Q: What does r²SCAN give for Ba2InOsO6 (Fm-3m)?
A: The magnetization is 0.00 T and the energy advantage of parallel spin alignment over the best alternative arrangement is -33 meV per magnetic atom.

Task: estimate the Boltzmann equation in r2SCAN result for zircon-type LaPO4 (temperature: 300).
Answer: orientation-averaged phonon thermal conductivity at room temperature from r²SCAN Boltzmann transport calculations 10.83 W/mK
Experimentally, LaPO4 (P21/c) has a thermal conductivity of 3.61 W/(m K) (polycrystal, 298 K, from thermal diffusivity).